First-principles data

Formula, Space group, Case, observed, Functional, Remark, Result
monoclinic aluminium niobate, -, at 600 kelvin, -, DFT-r2SCAN, -, phononic part of the thermal conductivity 7.9 W/m·K; isotopically pure κph 7.9 W/m·K; phonon thermal conductivity κph in grains of size 100 nm 5.4 W/m·K; lattice thermal diffusivity 2.5 mm²/s; isochoric heat capacity Cv 3.17 MJ/(m³ K); heat-capacity-weighted mean anharmonic linewidth relative to frequency (%) 3.1
β-gallium(II) selenide, P63/mmc, at 300 kelvin, "GaSe (P-6m2): thermal conductivity 16.2 W/(m K) (single crystal, in the basal plane, 300 K, read from curves of Guseinov & Rasulov 1966), thermal conductivity 2 W/(m K) (single crystal, along c, 300 K, read from curves of Guseinov & Rasulov 1966)", r2SCAN+rVV10, -, lattice thermal conductivity along the a axis 26 W/m·K; κph ∥ b 26 W/m·K; lattice thermal conductivity along [001] 1.8 W/m·K
CuMn2(PO4)3, P-1, at 300 kelvin, -, r2SCAN+U, -, phononic part of the thermal conductivity 1.6 W/m·K; isotopically pure κph 1.6 W/m·K; phonon thermal conductivity κph in grains of size 100 nm 1.6 W/m·K; lattice thermal diffusivity 0.69 mm²/s; isochoric heat capacity Cv 2.35 MJ/(m³ K); heat-capacity-weighted mean anharmonic linewidth relative to frequency (%) 4.4
CuZnRhO4, Imma, at 600 kelvin, -, DFT-r2SCAN, -, lattice thermal conductivity along the a axis 9.3 W/m·K; κph ∥ b 12 W/m·K; lattice thermal conductivity along [001] 9.4 W/m·K
VO2, P-1, at 300 K, "VO2 (P21/c): thermal conductivity 3.5 W/(m K) (polycrystal, 99% dense, 295 K, laser flash)", r2SCAN+U, -, lattice thermal conductivity along the a axis 3.7 W/m·K; κph ∥ b 5.0 W/m·K; lattice thermal conductivity along [001] 4.5 W/m·K
CsDyZnSe3, Cmcm, at 300 kelvin, -, r2SCAN+rVV10, -, lattice thermal conductivity along the a axis 2.6 W/m·K; κph ∥ b 0.69 W/m·K; lattice thermal conductivity along [001] 1.4 W/m·K
MnInCr4S8, F-43m, at 300 kelvin, -, DFT-r2SCAN, "metallic, and in good metals electrons carry most of the heat; the lattice part leaves out scattering by electrons, so may be too high", phononic part of the thermal conductivity 9.7 W/m·K; isotopically pure κph 9.8 W/m·K; phonon thermal conductivity κph in grains of size 100 nm 4.7 W/m·K; lattice thermal diffusivity 5.0 mm²/s; isochoric heat capacity Cv 1.95 MJ/(m³ K); heat-capacity-weighted mean anharmonic linewidth relative to frequency (%) 0.79
CaYRh2Zn, Imm2, at 300 K, -, DFT-r2SCAN, "metallic, and in good metals electrons carry most of the heat; the lattice part leaves out scattering by electrons, so may be too high", phononic part of the thermal conductivity 3.3 W/m·K; isotopically pure κph 3.3 W/m·K; phonon thermal conductivity κph in grains of size 100 nm 2.5 W/m·K; lattice thermal diffusivity 1.6 mm²/s; isochoric heat capacity Cv 2.01 MJ/(m³ K); heat-capacity-weighted mean anharmonic linewidth relative to frequency (%) 1.5
Fr2Ti2O5, C2/m, at 600 kelvin, -, r2SCAN+U, -, phononic part of the thermal conductivity 1.5 W/m·K; isotopically pure κph 1.5 W/m·K; phonon thermal conductivity κph in grains of size 100 nm 1.4 W/m·K; lattice thermal diffusivity 0.72 mm²/s; isochoric heat capacity Cv 2.07 MJ/(m³ K); heat-capacity-weighted mean anharmonic linewidth relative to frequency (%) 6.2
CaBiO3, R3, at 300 kelvin, -, DFT-r2SCAN, -, phononic part of the thermal conductivity 3.7 W/m·K; isotopically pure κph 3.7 W/m·K; phonon thermal conductivity κph in grains of size 100 nm 2.4 W/m·K; lattice thermal diffusivity 1.6 mm²/s; isochoric heat capacity Cv 2.33 MJ/(m³ K); heat-capacity-weighted mean anharmonic linewidth relative to frequency (%) 3.5
La2HfO5, Cmcm, at 600 kelvin, -, DFT-r2SCAN, -, lattice thermal conductivity along the a axis 3.1 W/m·K; κph ∥ b 2.1 W/m·K; lattice thermal conductivity along [001] 3.3 W/m·K
EuPS3, P21/c, at 300 kelvin, -, DFT-r2SCAN, -, lattice thermal conductivity along the a axis 1.4 W/m·K; κph ∥ b 1.7 W/m·K; lattice thermal conductivity along [001] 1.7 W/m·K
Ac2SiI2, R-3m, at 600 kelvin, -, r2SCAN+rVV10, -, lattice thermal conductivity along the a axis 1.8 W/m·K; κph ∥ b 1.8 W/m·K; lattice thermal conductivity along [001] 0.33 W/m·K
Sr2AuP, P21/m, at 300 kelvin, -, r2SCAN+rVV10, -, phononic part of the thermal conductivity 2.0 W/m·K; isotopically pure κph 2.0 W/m·K; phonon thermal conductivity κph in grains of size 100 nm 1.3 W/m·K; lattice thermal diffusivity 1.4 mm²/s; isochoric heat capacity Cv 1.46 MJ/(m³ K); heat-capacity-weighted mean anharmonic linewidth relative to frequency (%) 2.0
spinel Cu2GeO4, -, at 600 kelvin, -, DFT-r2SCAN, -, phononic part of the thermal conductivity 9.1 W/m·K; isotopically pure κph 9.2 W/m·K; phonon thermal conductivity κph in grains of size 100 nm 6.6 W/m·K; lattice thermal diffusivity 2.6 mm²/s; isochoric heat capacity Cv 3.53 MJ/(m³ K); heat-capacity-weighted mean anharmonic linewidth relative to frequency (%) 2.4
magnesium orthostannate (Mg2SnO4), Pbam, at 600 kelvin, -, DFT-r2SCAN, -, lattice thermal conductivity along the a axis 4.5 W/m·K; κph ∥ b 4.3 W/m·K; lattice thermal conductivity along [001] 6.3 W/m·K